First-principles data

Task: estimate the r2SCAN result for Mn2FePd6 (Fmmm) (remark: not the ground state; doubtful: it includes the strain energy of another functional's geometry).
Answer: ΔE_f -0.29 eV per atom

Q: What does r2SCAN give for NbMn3Al9 (P6_3/mmc)?
A: The ΔE_f is -0.14 eV per atom.

Task: estimate the PBE0 result for YGa (Cmcm).
Answer: ΔE_f -0.75 eV per atom
Experimentally, YGa (Cmcm) has a formation enthalpy of -140 kJ/mol (powder, high-temperature direct synthesis calorimetry).

Q: What does MACE-MPA-0 (machine-learned potential) give for ordered GaP0.75Sb0.25 (P3m1)?
A: The ΔE_f is -0.31 eV per atom.

Q: What does r2SCAN give for RbNp(AsO4)2 (R-3)?
A: The ΔE_f is -2.02 eV per atom.

Task: estimate the r2SCAN result for Sc4Mg5Zr (P4/mmm).
Answer: ΔE_f -0.01 eV per atom

Q: What does PET-OMat-S (machine-learned potential) give for NaBa2Fe2N3 (C2/c)?
A: The ΔE_f is -0.42 eV per atom.

Q: What does r2SCAN give for Y2Mo3O12 (C2/c)?
A: The ΔE_f is -2.73 eV per atom.

Q: What does r2SCAN give for metallic rhodium (P6_3/mmc)?
A: The ΔE_f is 0.02 eV per atom.

Task: estimate the r2SCAN+rVV10 result for Y6SnGe2Te3 (C2/m).
Answer: ΔE_f -1.38 eV per atom

Q: What does r2SCAN0 give for rock-salt cerium(III) nitride?
A: The ΔE_f is -1.72 eV per atom.
Experimentally, CeN (Fm-3m) has a formation enthalpy of -78.2 kcal/mol (298 K).

Task: estimate the HSE06 result for VNi2Si3 (R3m) (remark: doubtful: it includes the strain energy of another functional's geometry).
Answer: ΔE_f -0.35 eV per atom